Calculated properties

crystal  symmetry  case  method  result  experiment
antifluorite lithium sulfide  Fm-3m, #225  -3% uniaxial strain along [111]  PET-OMAD-S (machine-learned potential)  volume 14.8 Å³/atom  unstrained Li2S (Fm-3m): volume = 15.62 Å³/atom (diffraction)
cubic BiNiSe  P213, #198  -  r2SCAN  density 9.57 g/cm³; energy above competing phases 14 meV/atom; cohesive energy 3.40 eV/atom; states at Fermi level 0.46 per eV per atom  -
tetragonal Li4Mg2GaAl  P-4m2, #115  -  r2SCAN  energy of formation -0.18 eV/atom  -
cubic NaTaO3  Pm-3m  -  r2SCAN  volume 12.3 Å³/atom  volume = 12.15 Å³/atom (diffraction)